{"formula": "Mg2Zn2Al3", "sg": "C2/m, No. 12", "xc": "r2SCAN", "volume [Å3/atom]": 17.7}
{"formula": "Mn2Sc2S5", "sg": "C2/m, No. 12", "xc": "r2SCAN+rVV10", "volume [Å3/atom]": 19.4}
{"formula": "InGa3P3As", "sg": "R3m, No. 160", "case": "(0001) in-plane biaxial strain of -1.5%", "xc": "HSE06", "volume [Å3/atom]": 21.8}
{"formula": "HfZrTiAlN", "sg": "Amm2, No. 38", "case": "superlattice with 1/1 periodicity", "xc": "HISS", "volume [Å3/atom]": 15.8}
{"formula": "Zr6SnBi2", "sg": "P-62m, No. 189", "xc": "mBEEF", "volume [Å3/atom]": 23.3}
{"formula": "Cu2IrHg", "sg": "P4/mmm", "xc": "MS-B86bl", "volume [Å3/atom]": 14.2}
{"formula": "Cs2Li3GaO4", "sg": "Ibam, No. 72", "xc": "r2SCAN", "volume [Å3/atom]": 14.9}
{"formula": "Ag2CuAu9", "sg": "C2/m", "xc": "PBEsol", "volume [Å3/atom]": 16.5}
{"formula": "C8H5BrO3", "sg": "P21/c, No. 14", "xc": "r2SCAN+rVV10", "volume [Å3/atom]": 10.6}
{"formula": "HgZnTe2", "sg": "Pna21", "xc": "r2SCAN+rVV10", "volume [Å3/atom]": 31.2}
{"formula": "Cd3Ga2Te2O12", "sg": "I41/acd, No. 142", "xc": "r2SCAN", "volume [Å3/atom]": 12.7}
{"formula": "Y2WMoSi2C", "sg": "Cm", "xc": "r2SCAN", "volume [Å3/atom]": 17.6}
{"formula": "C6H11NO2", "sg": "P21/c, No. 14", "experiment": "volume 8.26 Å³/atom (293 K, diffraction)", "xc": "r2SCAN+rVV10", "volume [Å3/atom]": 7.7}
{"formula": "Ni2PdPt9", "sg": "P4/mmm, No. 123", "xc": "r2SCAN", "volume [Å3/atom]": 14.6}
{"formula": "Li7N2I", "sg": "R3m, No. 160", "xc": "r2SCAN", "volume [Å3/atom]": 13.8}
{"formula": "RbTl3(SeO4)2", "sg": "P-3m1, No. 164", "xc": "r2SCAN", "volume [Å3/atom]": 19.2}
{"formula": "SnS (tin monosulfide)", "sg": "P63mc, No. 186", "experiment": "SnS (Pnma): volume 24.19 Å³/atom (diffraction)", "xc": "r2SCAN+rVV10", "volume [Å3/atom]": 27.1}
{"formula": "HfTiAuIn", "sg": "P4mm, No. 99", "xc": "r2SCAN", "volume [Å3/atom]": 19.1}
{"formula": "Hf2Co6B", "sg": "Fm-3m, No. 225", "case": "(001) in-plane biaxial strain of -0.75%", "xc": "PBEsol", "volume [Å3/atom]": 11.3}
{"formula": "SrNb4Se8", "sg": "C2/m, No. 12", "xc": "r2SCAN+rVV10", "volume [Å3/atom]": 25.4}
{"formula": "PaO(BO3)", "sg": "P-1, No. 2", "xc": "r2SCAN+rVV10", "volume [Å3/atom]": 14.9}
{"formula": "Pd2Ag3", "sg": "P21/m, No. 11", "xc": "r2SCAN", "volume [Å3/atom]": 16.6}
{"formula": "BaFBr", "sg": "Pnma, No. 62", "experiment": "BaFBr (P4/nmm): volume 25.20 Å³/atom (diffraction)", "xc": "PET-OMAD-S (machine-learned potential)", "volume [Å3/atom]": 30.7}
{"formula": "rocksalt zirconium nitride", "sg": "Fm-3m, No. 225", "case": "(111) in-plane biaxial strain of -1.5%", "experiment": "unstrained ZrN (Fm-3m): volume 11.99 Å³/atom (diffraction)", "xc": "r2SCAN", "volume [Å3/atom]": 11.9}
{"formula": "Sr6PdAu", "sg": "R-3, No. 148", "xc": "r2SCAN", "volume [Å3/atom]": 44.8}
{"formula": "SrCo7F16", "sg": "P1", "xc": "r2SCAN+U", "volume [Å3/atom]": 12.2}
{"formula": "Ca3V2O8 (calcium orthovanadate)", "sg": "C2/c, No. 15", "xc": "HSE06", "volume [Å3/atom]": 12.7}
{"formula": "Ge2SnPbC2", "sg": "Pmm2, No. 25", "case": "superlattice with 2/2 periodicity", "xc": "PBEsol", "remark": "doubtful: the cells may differ in a second way, such as a distortion that only some of them made, so their differences needn't come from the stated change", "volume [Å3/atom]": 19.5}
{"formula": "ScNi4As2", "sg": "P42/mnm", "xc": "r2SCAN", "volume [Å3/atom]": 13.2}
{"formula": "Y2Ga2Al", "sg": "Immm, No. 71", "xc": "r2SCAN", "volume [Å3/atom]": 21.8}
{"formula": "CeMnFeGe2", "sg": "I-4m2, No. 119", "xc": "r2SCAN", "remark": "doubtful", "volume [Å3/atom]": 17.9}
{"formula": "CsErS2", "sg": "R-3m", "case": "+1.2% biaxial strain in the (0001) plane", "xc": "PET-OMat-S (machine-learned potential)", "volume [Å3/atom]": 29.4}